According to r2SCAN+rVV10, InMnSe3Y (space group Cmcm) has a field gradient Vzz (In) of 1.82 ×10²¹ V/m², a field gradient's asymmetry (In) of 0.09, a quadrupole coupling size (In) of 34.0 MHz and a highest NQR line (In) of 5.66 MHz. At the r2SCAN+rVV10 level, CdMg2Te4Zn (space group Cm) shows a net magnetic moment of 0.00 μB per atom. At the r2SCAN+rVV10 level, PaRb3Se4 (space group Cmmm) shows a distance to the next valence band of 0.31 eV. At the learned potential, on a structure that it relaxed and DFT didn't level, the (121) surface plane of O4Pd2Tl (space group I4_1/a) shows an adsorption energy of O by a learned potential, on a structure that it relaxed and DFT didn't of 2.44 eV, an adsorption energy of Cl by a learned potential, on a structure that it relaxed and DFT didn't of -0.69 eV and an adsorption energy of O less that of Cl by a learned potential, on a structure that it relaxed and DFT didn't of 3.13 eV. At the r2SCAN + spin-orbit coupling level, AgBi2InS5 (space group Cmc2_1) (remark: The undoped crystal's own electrons and holes change the coefficient by 10 μV/K or more up to 10¹⁸ per cm³ at 900 K, and the second set's often at heavier doping and lower temperature too. Those values hang on the gap, and on giving electrons and holes the same relaxation time. r2SCAN usually makes a gap too narrow. HSE06 gives these bands a gap of 1.51 eV) shows a undoped Seebeck coefficient (a, 600 K) of -142 μV/K, a undoped Seebeck coefficient (a, 900 K) of -50 μV/K, a undoped Seebeck coefficient (b, 600 K) of -284 μV/K, a undoped Seebeck coefficient (b, 900 K) of -287 μV/K, a undoped Seebeck coefficient (c, 600 K) of -601 μV/K and a undoped Seebeck coefficient (c, 900 K) of -415 μV/K. At the r2SCAN+rVV10 with HSE06 band edges level, antisite Sb on the Ba sublattice in BaSb2Se4 (space group P2_1/c) (4e site, x = 0.34, y = 0.7, z = 0.9, in the growth limit that most favours the defect) (remark: further charges may be stable) shows a formation energy with Fermi level in mid gap of 0.59 eV. According to DFT-r2SCAN, FeNiY2 (space group Amm2) has a log moment slope with log volume of 0.73 and a hydrostatic bulk modulus of 69.0 GPa. According to DFT-r2SCAN, ZrTiZnGa (space group I-4m2) has an elastic constant (C11) of 174 GPa, an elastic constant (C12) of 72.2 GPa, an elastic constant (C13) of 93.5 GPa, an elastic constant (C33) of 154 GPa, an elastic constant (C44) of 93.5 GPa and an elastic constant (C66) of 51.3 GPa. According to DFT-r2SCAN, FeMn (space group Pmmn) has a width of hyperbolic range of 0.18 eV and a mean interband ε2 from 800 to 2500 nm of 30. According to DFT-r2SCAN, IrScTiZn (space group F-43m) has a unscreened plasma energy of free electrons of 2.36 eV, a lowest plasmon of 14.53 eV, a plasmonic quality −ε1/ε2 at 633 nm of 0.01, a sunlight absorbed by an opaque piece of 46 %, a daylight through a 10 nm film of 36 % and a mean interband ε2 from 800 to 2500 nm of 43. According to DFT-r2SCAN, Zr2NiGe2 (space group C2/m) has a states at the Fermi level of 0.58 per eV per atom. At the r2SCAN+rVV10 level, a-Si0.59Sr0.24B0.17O0.607N0.712 (remark: a learned potential made the glass) shows an electronic dielectric constant of 3.16 and a static dielectric constant of 8.42. At the DFT-r2SCAN level, GeSi6Sn (space group Pm) (+1.5% [100]/[001] shear strain) shows a lowest optical phonon at the zone centre (negative if imaginary) of 54.45 cm⁻¹. According to r2SCAN+rVV10, ErMg(100) with an In(110) overlayer has a work of separation of 2.34 J/m², a shortest distance across of 3.03 Å and a contact potential of 0.984 eV. In experiments on undoped AgAlTe2 (I-42d), the band gap is 2.3 eV. At the DFT-r2SCAN level, V substituting for Al in AgAlTe2 (space group I-42d) (1 in 8) shows a theoretical widest gap near the Fermi level of 0.958 eV and a theoretical gap between filled and empty levels of 0.958 eV. Experiment gives Al2O4Sr (P21) a band gap of 6.5 eV. At the BLYP level, Al2O4Sr (space group Fd-3m) shows a theoretical smallest direct gap of 3.974 eV. According to DFT-r2SCAN, Ca2Ni12P7 (space group P-6) has a resistivity times mean free path along worst axis of 28.0 ×10⁻¹⁶ Ω m². At the DFT-HSE06 level, PdAsO4·H2O (space group C2/c) shows a sizes of the largest moments within atomic spheres (Pd) of 0.61 μB. According to DFT-r2SCAN, Mg2ScZr2 (space group I4/mmm) has a width of hyperbolic range of 0.00 eV and a mean interband ε2 from 800 to 2500 nm of 39. According to DFT (LDA), Nb3NiO8 (space group Cm) (on the lattice of V3NiO8) has a theoretical band gap of 0.00 eV. At the r2SCAN + spin-orbit coupling level, positive charge carriers (holes) in GeO4Ti (space group P2_1/c) shows a Seebeck coefficient at 600 K (doping 1e+18 per cm³) of 650 μV/K, a Seebeck coefficient at 600 K (doping 1e+19 per cm³) of 452 μV/K, a Seebeck coefficient at 600 K (doping 1e+20 per cm³) of 258 μV/K and a Seebeck coefficient at 600 K (doping 1e+21 per cm³) of 96 μV/K. At the r2SCAN+rVV10 level, NdSe(100) with a NbP(001) overlayer shows a shortest distance across of 2.61 Å. At the r2SCAN+rVV10 with HSE06 band edges level, Nb on Zr's site in ZrSnS3 (space group Pnma) shows a zero phonon line (hole capture at charge 0) of 0.89 eV, a relaxation energy (hole capture at charge 0) of 0.27 eV, a mean phonon energy (hole capture at charge 0) of 30 meV, a lower bound on the Huang Rhys factor (hole capture at charge 0) of 8.8, a classical barrier to nonradiative capture (hole capture at charge 0) of 0.37 eV and an emission peak if radiative (hole capture at charge 0) of 0.62 eV. According to r2SCAN+U, CaMnO8S2 (space group C2/m) has a mean field temperature of 5.8 K, a Curie Weiss temperature of -5.4 K, a magnon bandwidth of 0.62 meV and a fastest magnon speed of 0.47 km/s. According to DFT-r2SCAN, AgDyS4Zr (space group Imma) (remark: 4f levels left out) has a theoretical least direct gap of 0.88 eV. At the r2SCAN+rVV10 level, YInI6 (space group C2) shows a mean electron effective mass of 1.50 electron masses. According to r2SCAN+U, MoO3 (space group Pmc2_1) has a net magnetic moment of 0.00 μB per atom. According to DFT-r2SCAN, KLaO6Sn2 (space group I-42m) ((001) plane strained biaxially by -1%) has a volume of 13.1 Å³ per atom. At the r2SCAN+rVV10 shifted to the HSE06 gap level, HgRb2STe (space group P2_1/m) shows a refractive index at 589 nm (along c) of 1.95, a refractive index at 589 nm (perpendicular to the bc plane) of 2.54 and a refractive index at 589 nm (along b) of 3.20. According to DFT-r2SCAN, Ga4S7Sr (space group Pmn2_1) (at a temperature of 600 K) has a median free path (heat carriers) of 9.3 nm, a median speed (heat carriers) of 1.7 km/s and a median lifetime (heat carriers) of 4.3 ps. At the DFT-r2SCAN level, AsCaHMn (space group P4/nmm) (P = 10 GPa) shows a density of states within about 0.2 eV of the Fermi level of 0.346 states/eV per atom, a spin polarisation near the Fermi level of -14.45 % and a largest spin moment on one atom of 2.111 μB. At the r2SCAN + spin-orbit coupling level, Cu2HfTe3 (space group C2/m) (remark: The undoped crystal's own electrons and holes change the coefficient by 10 μV/K or more up to 10¹⁹ per cm³ at 300 K, up to 10¹⁹ at 600 K and up to 10²⁰ at 900 K, and the second set's often at heavier doping and lower temperature too. Those values, of which some even have their sign reversed, hang on the gap, and on giving electrons and holes the same relaxation time. r2SCAN usually makes a gap too narrow. HSE06 gives these bands a gap of 0.41 eV) shows a undoped Seebeck coefficient with scattering by density of states (300 K) of 204 μV/K, a undoped Seebeck coefficient with scattering by density of states (600 K) of 108 μV/K and a undoped Seebeck coefficient with scattering by density of states (900 K) of 61 μV/K.